DFT results

We ran r²SCAN on MnCu5 (C2/m) and found that its plasma frequency is 6.76 eV, its rms Fermi velocity is 7.79 ×10⁵ m/s, its resistivity times mean free path is 9.55 ×10⁻¹⁶ Ω m², its lowest plasma frequency is 6.28 eV, its highest plasma frequency is 7.04 eV and its resistivity times mean free path along best axis is 8.94 ×10⁻¹⁶ Ω m².
When TaMn4Ir (F-43m) is calculated with r²SCAN, the plasma frequency is 2.06 eV, the rms Fermi velocity is 1.95 ×10⁵ m/s and the resistivity times mean free path is 24.6 ×10⁻¹⁶ Ω m².
When SrAg3Al (Cmcm) is calculated with r²SCAN, the plasma frequency is 4.07 eV, the rms Fermi velocity is 6.08 ×10⁵ m/s, the resistivity times mean free path is 19.6 ×10⁻¹⁶ Ω m², the lowest plasma frequency is 3.20 eV, the highest plasma frequency is 4.77 eV and the resistivity times mean free path along best axis is 14.6 ×10⁻¹⁶ Ω m².
We ran r²SCAN on Co7Ga (Fm-3m) and found that its plasma frequency is 4.44 eV, its rms Fermi velocity is 3.28 ×10⁵ m/s, its resistivity times mean free path is 12.6 ×10⁻¹⁶ Ω m² and its spin polarisation of current is 67 %.
We ran r²SCAN on TiAuZn (P-6m2) and found that its plasma frequency is 3.60 eV, its rms Fermi velocity is 3.76 ×10⁵ m/s, its resistivity times mean free path is 15.2 ×10⁻¹⁶ Ω m², its lowest plasma frequency is 2.61 eV, its highest plasma frequency is 5.03 eV and its resistivity times mean free path along best axis is 8.30 ×10⁻¹⁶ Ω m².
We ran r²SCAN on face-centered cubic Ir and found that its plasma frequency is 10.85 eV, its rms Fermi velocity is 8.64 ×10⁵ m/s and its resistivity times mean free path is 3.73 ×10⁻¹⁶ Ω m². As measured, Ir (Fm-3m) has a product of resistivity and mean free path of 3.8 10⁻¹⁶ Ω m² (film, 295 K, by Fuchs' model, Fuchs-Sondheimer fit of resistivity against thickness).
When Sc3TiC2Se2 (P3m1) is calculated with r²SCAN, the plasma frequency is 2.61 eV, the rms Fermi velocity is 3.38 ×10⁵ m/s, the resistivity times mean free path is 25.0 ×10⁻¹⁶ Ω m², the lowest plasma frequency is 0.59 eV, the highest plasma frequency is 3.17 eV and the resistivity times mean free path along best axis is 17.1 ×10⁻¹⁶ Ω m².
When Cu5AlP (P4/mmm) is calculated with r²SCAN, the plasma frequency is 6.45 eV, the rms Fermi velocity is 8.41 ×10⁵ m/s, the resistivity times mean free path is 10.4 ×10⁻¹⁶ Ω m², the lowest plasma frequency is 6.45 eV, the highest plasma frequency is 6.46 eV and the resistivity times mean free path along best axis is 10.4 ×10⁻¹⁶ Ω m².
When Ba6AsSe2Br3 (C2/m) is calculated with r2SCAN+rVV10, the plasma frequency is 3.17 eV, the rms Fermi velocity is 6.37 ×10⁵ m/s, the resistivity times mean free path is 31.8 ×10⁻¹⁶ Ω m², the lowest plasma frequency is 3.06 eV, the highest plasma frequency is 3.25 eV and the resistivity times mean free path along best axis is 30.8 ×10⁻¹⁶ Ω m².
When FeAuAl2 (P4/mmm) is calculated with r²SCAN, the plasma frequency is 4.97 eV, the rms Fermi velocity is 7.36 ×10⁵ m/s, the resistivity times mean free path is 15.7 ×10⁻¹⁶ Ω m², the lowest plasma frequency is 3.85 eV, the highest plasma frequency is 5.44 eV and the resistivity times mean free path along best axis is 13.4 ×10⁻¹⁶ Ω m².
When Ca5In2 (Ibam) is calculated with r²SCAN, the plasma frequency is 1.20 eV, the rms Fermi velocity is 2.53 ×10⁵ m/s, the resistivity times mean free path is 103 ×10⁻¹⁶ Ω m², the lowest plasma frequency is 0.89 eV, the highest plasma frequency is 1.34 eV and the resistivity times mean free path along best axis is 76.7 ×10⁻¹⁶ Ω m².
We ran r²SCAN on Mg2Rh4AlGe (P4/mmm) and found that its plasma frequency is 4.68 eV, its rms Fermi velocity is 7.82 ×10⁵ m/s, its resistivity times mean free path is 19.8 ×10⁻¹⁶ Ω m², its lowest plasma frequency is 4.46 eV, its highest plasma frequency is 4.78 eV and its resistivity times mean free path along best axis is 19.1 ×10⁻¹⁶ Ω m².